DFT results

Calculations on BiI2Br (Immm) with r2SCAN+D4 yield a cell volume per atom of 41.0 Å³ per atom.
Calculations on half-Heusler YNiSb (4.5 GPa) with BLYP yield a cell volume per atom of 21.5 Å³ per atom. Measurements on YNiSb (F-43m) at ambient pressure find a volume of 20.96 Å³/atom (diffraction).
With r2SCAN+rVV10, we obtain for TaW2ReSe8 (Pmm2) (+1.6% uniaxial strain along [001]) a calculated band gap of 0.00 eV.
With DFT-r2SCAN, we obtain for KMn2Zn2As3 (P-4m2) a calculated density of 4.78 g/cm³ and a cohesive energy E_c of 2.83 eV/atom.
With DFT-r2SCAN, we obtain for BaCuFeS3 (Ama2) an enthalpy of formation of -1.16 eV/atom.
With RPBE, we obtain for Y2Al3BN6 (P3m1) (constrained to the Sc2Al3BN6 lattice) a conduction-band effective mass of 0.32 m_0.
With DFT-PBEsol, we obtain for La2IrI (P6_3/mmc) an electrical resistivity of a square nanowire 8 nm wide at 300 K of 66.9 micro-ohm cm.
Calculations on GaAlSb2 (P-4m2) with DFT-r2SCAN yield a calculated minimum direct band gap of 1.081 eV.
With DFT-PBEsol, we obtain for calcite-type magnesium carbonate (-0.8% (10-10) biaxial strain) a frequency of the lowest Γ-point optical mode (negative values denote imaginary frequencies) of 217.7 cm-1, an orientation-averaged phonon thermal conductivity at 300 K of 16.83 W m⁻¹ K⁻¹, a κ_L perpendicular to c at 300 K of 16.79 W m⁻¹ K⁻¹, a c-axis lattice thermal conductivity at 300 K of 16.91 W m⁻¹ K⁻¹ and an average κ_L at 300 K (isotopically pure) of 17.18 W m⁻¹ K⁻¹. Experimentally, unstrained MgCO3 (magnesite, R-3c) has a thermal conductivity of 5.84 W/(m K) (293 K).
With a test of r2SCAN's magnetic order (no splitting calculated), we obtain for ZnFeCrO4 (P-4m2) a mean altermagnetic spin-splitting energy calculated with the HSE06 hybrid functional of 0.000 eV.
With DFT-PBE, we obtain for hcp cadmium a Debye temperature derived from elastic moduli of 104.8 K. As measured, it has a Debye temperature of 209 K (low-temperature value).
With DFT-HSE06, we obtain for CuHgSeCl (Pbam) a calculated band gap of 1.82 eV.
Calculations on RuPSe (P2_1/c) with DFT-r2SCAN yield a calculated density of 7.12 g/cm³ and a cohesive energy E_c of 4.61 eV/atom. Experimentally, RuPSe (P21/c) has a density of 7.14 g/cm³ (arsenopyrite type, 298 K, X-ray density).
Calculations on Ti2NbCN2 (I4mm) with DFT-PBEsol yield a bulk modulus K of 297 GPa.
Calculations on YAlN2 (P3m1) (-1.5% (0001) biaxial strain) with DFT-PBEsol yield a harmonic mean of the directional hole effective masses of 1.325 m_0, a Voigt–Reuss–Hill shear modulus of 38.81 GPa, a polycrystalline Young's modulus (Hill) of 106.9 GPa, a C11 of 211.2 GPa and a C12 of 95.31 GPa.
Calculations on MgH2SO4F2 (C2/c) with r2SCAN+rVV10 yield a calculated density of 2.34 g/cm³, a signed distance to the hull of all other phases (positive above) of 53 meV per atom and a cohesive energy E_c of 4.25 eV/atom.
Calculations on LiNiBeSi (F-43m) with DFT-PBEsol yield a ρ(300 K) of 7.9 micro-ohm cm.
Calculations on RuAl2 (P4/mmm) with DFT-PBEsol yield a calculated density of 5.185 g/cm³, a mean distance to the closest neighbouring atom of 2.527 angstrom, an a of 4.186 angstrom, a c-axis lattice parameter of 2.834 angstrom and a mean distance between the ruthenium site and the 10 closest atoms of 2.589 angstrom. When RuAl2 (Fddd) is measured, the density is 6.206 g/cm³ (X-ray).
With DFT (LDA), we obtain for Sr2ScVO6(100) surface (I4/m) (d_slab = 5.5 Å) a calculated minimum direct band gap of 2.046 eV.
With DFT-r2SCAN, we obtain for HgMnTe (P4/nmm) a highest magnetic moment on any atom of 4.18 Bohr magnetons, a magnetization of 0.00 T, an abs(P(E_F)) of 0.0 % and a lowest energy among non-FM spin configurations, referenced to FM of -315 meV per magnetic atom.
With DFT-r2SCAN, we obtain for Rh4CuAl3 (I4/mmm) a cell volume per atom of 13.1 Å³ per atom.
Calculations on a neutral palladium-on-tungsten antisite in WPtPd (Imm2) (biaxial ε_∥ = -1.2%, (001) plane in the ordered lattice's basis, cell size 27 atoms, μ_i at pure-element values) with PET-OMAD-S (machine-learned potential) yield a formation energy of 0.41 eV.
Calculations on K2CoTlH6 (Fm-3m) with DFT-PBE yield a cell volume per atom of 13.5 Å³ per atom.
Calculations on Ag7O8 (Fm-3m) with DFT-r2SCAN yield a current spin polarisation (positive for majority spin) of 0.0 %, a smallest principal value of the plasma frequency tensor of 2.39 eV, a max. eigenvalue of the ω_p tensor of 2.39 eV, a bulk resistivity times mean free path, ρ_0λ of 23.4 10⁻¹⁶ Ω m², a ρ × λ (best axis) of 23.4 10⁻¹⁶ Ω m² and a resistivity scaling figure of merit ρ_0 × λ (worst axis) of 23.4 10⁻¹⁶ Ω m².
Calculations on LaIr2B2C (I4/mmm) with DFT-PBE yield a calculated density of 11.64 g/cm³, a signed distance to the hull of all other phases (positive above) of 63 meV per atom, a cohesive energy E_c of 7.10 eV/atom and a total DOS at the Fermi energy of 0.39 per eV per atom.
Calculations on AuCuAl2 (P3m1) with PET-MAD-S 1.6 (machine-learned potential) (remark: without LO-TO splitting) yield a highest Γ-point phonon frequency of 348 cm-1.
With DFT-r2SCAN, we obtain for BaCu4Sb2 (R-3m) a cell volume per atom of 20.5 Å³ per atom.
Calculations on GeAs4Te7 (P-3m1) with rev-vdW-DF2 yield a calculated density of 6.28 g/cm³ and a signed distance to the hull of all other phases (positive above) of 3 meV per atom.
Calculations on VO (Pmmn) (double counting: following, kelvin: 600) with PBEsol+DMFT at 600 K, paramagnetic yield a band gap of the paramagnetic state from DMFT of 2.3 eV, a largest long-lived local moment along one axis in paramagnetic DMFT of 2.8 Bohr magnetons and a largest DMFT instantaneous local moment m_inst along the spin quantisation axis of 2.94 Bohr magnetons.
Calculations on gadolinium oxyselenide (P-3m1) with DFT-PBEsol yield a largest single-site spin moment (m_max) of 6.781 Bohr magnetons.
Calculations on BaBi3 (Pm-3m) with r2SCAN+rVV10 yield a total solar absorptance of a smooth, flat surface of 25 %, a Q_LSP (−ε′/ε″) at 532 nm of 1.09, a reflectivity R(λ = 532 nm) of 71 %, a visible light transmittance of a film 10 nm thick of 28 % and a variation of reflectance R with polarisation at 532 nm of 0 points.
With PBEsol+DMFT at 600 K, we obtain for perovskite yttrium chromite (double counting: following, kelvin: 600) a relative DMFT spectral weight of the magnetic ions at the poorer gap edge (taken as 0 for no gap or a gap set by a wide band) of 77 % and an average long-lived magnetic moment of the Cr atoms from DMFT of 2.9 Bohr magnetons.